Calculated properties

orthorhombic Ti4NbIr3 (Pmmm) / r2SCAN / mean atomic volume 15.2 Å³/atom
monoclinic TaVGe4 (C2/m) / r2SCAN / mean atomic volume 15.3 Å³/atom
cubic Ti3Te (Pm-3n) / OFR2 / mean atomic volume 17.1 Å³/atom
Zn4BiTeSBr (I-4m2) / HSE06 / mean atomic volume 23.7 Å³/atom
RbNaS (P4/nmm) / LDA / mean atomic volume 25.7 Å³/atom [expt.: volume 27.78 Å³/atom (diffraction)]
trigonal SrCaCuF6 (P-31c) / r2SCAN / mean atomic volume 15.4 Å³/atom
Au2S (Pn-3m) / CHGNet 0.3.0 (machine-learned potential) / mean atomic volume 26.0 Å³/atom [expt.: volume 21.09 Å³/atom (diffraction)]
tetragonal CaTiPd6 (P4/mmm) / r2SCAN / mean atomic volume 15.9 Å³/atom
orthorhombic HgZn3STe3 (Amm2) / r2SCAN / mean atomic volume 27.8 Å³/atom
CsKAuP (Ama2) / PBEsol / mean atomic volume 30.8 Å³/atom
hexagonal CdWN2 (P63mc) / PET-OMat-S (machine-learned potential) / mean atomic volume 12.3 Å³/atom
SiAs2S5 (C2) / r2SCAN+rVV10 / mean atomic volume 25.5 Å³/atom